Computed values

According to r2SCAN+rVV10, BiCu(CO3)2 (P3121) has a volume of 11.4 Å³/atom.
According to DFT-PBEsol, HfZrN$_2$O (I4mm) (remark: doubtful: it relaxed to a cell whose proportions differ from the given one's by over 8%) has a volume of 17.3 Å³/atom.
At the HSE12s level, Ge$_4$RuP$_4$ (P1) shows a volume of 17.9 Å³/atom.
At the DFT (LDA) level, GeSiO4 (Cmmm) shows a volume of 8.4 Å³/atom.
According to DFT-r2SCAN, Al$_3$As$_2$Sb (P3m1) ((0001) biaxial strain, ε = +1%) has a volume of 25.4 Å³/atom.
According to GFN1-xTB (tight binding), Ge$_3$Si$_4$C$_3$ (Cm) (at a pressure of 8 GPa) (remark: doubtful: it relaxed to a cell whose proportions differ from the given one's by over 8%) has a volume of 14.6 Å³/atom.
According to DFT (LDA), TiAgGa (Amm2) has a volume of 15.6 Å³/atom.
According to DFT-r2SCAN, Ba2HfNbN4 (P4mm) has a volume of 17.5 Å³/atom.
According to DFT-r2SCAN, La$_2$PdGe$_3$ (Imm2) has a volume of 23.2 Å³/atom.
According to DFT-PBEsol, In$_5$GaP$_5$As (P3m1) ((11$\bar{2}$0) biaxial strain, ε = -1%) has a volume of 24.6 Å³/atom.
At the DFT-r2SCAN level, BaHo$_2$PdO$_5$ (P4/mbm) shows a volume of 13.8 Å³/atom. Measurements on it find a volume of 13.84 Å³/atom (diffraction).
At the DFT-PBEsol level, Nb$_2$Se (C2/m) shows a volume of 18.2 Å³/atom. As measured, it has a volume of 18.51 Å³/atom (diffraction).
At the r2SCAN+D3(BJ) level, Cu4SnSiS6 (Cm) (-1.2% biaxial strain in the (001) plane) shows a volume of 18.1 Å³/atom.
At the HSEsol level, LaNi$_2$P$_2$ (I4/mmm) shows a volume of 14.7 Å³/atom. Measurements on it find a volume of 15.47 Å³/atom (diffraction).
At the MS-B86bl level, SnSi$_7$ (P3m1) ((0001) biaxial strain, ε = +1.2%) shows a volume of 22.4 Å³/atom.
According to PET-OMAD-S (machine-learned potential), CdSnWO$_6$ (P4$_2$nm) has a volume of 12.4 Å³/atom.
According to DFT-r2SCAN, Sr$_2$Pd$_2$Pt (Immm) has a volume of 23.1 Å³/atom.
According to DFT-r2SCAN, Li$_2$PbCeSe$_4$ (P2/m) has a volume of 24.9 Å³/atom.
At the PET-OMat-S (machine-learned potential) level, Ti$_3$Se$_5$ (C2/c) shows a volume of 21.0 Å³/atom.
At the DFT-r2SCAN level, NaInCl2F2 (P2/c) shows a volume of 19.3 Å³/atom.
At the DFT (LDA) level, MgHg$_3$S$_3$Se (R3m) shows a volume of 24.6 Å³/atom.
At the r2SCAN+U+rVV10 level, Cs$_2$GaVCl$_6$ (Fm$\bar{3}$m) shows a volume of 28.5 Å³/atom.
At the WC level, AuAg (P4/nmm) shows a volume of 17.3 Å³/atom.
At the DFT-r2SCAN level, Nb$_3$C$_3$Sb (P4/mmm) shows a volume of 14.1 Å³/atom.
At the HSEsol level, K$_3$MgCoBiO$_6$ (C2) shows a volume of 13.2 Å³/atom.
At the DFT-r2SCAN level, GaAl$_2$Sb$_3$ (P3m1) (at a pressure of 4 GPa) shows a volume of 27.5 Å³/atom.
At the PET-OMAD-S (machine-learned potential) level, Cu$_3$Au$_2$Sn (C2/m) shows a volume of 15.2 Å³/atom.
At the rSCAN level, columbium (Fd$\bar{3}$m) shows a volume of 18.6 Å³/atom. When Nb (Im-3m) is measured, the volume is 17.98 Å³/atom (diffraction).
According to DFT-r2SCAN, Ag$_8$Cd (I4/mmm) has a volume of 17.6 Å³/atom.
At the DFT-r2SCAN level, WMo$_2$ (P$\bar{1}$) shows a volume of 15.7 Å³/atom.
According to optPBE-vdW, SrMgIn$_2$ (Fm$\bar{3}$m) has a volume of 28.4 Å³/atom.
At the DFT-r2SCAN level, MnNi$_5$Te (P4/mmm) shows a volume of 13.2 Å³/atom.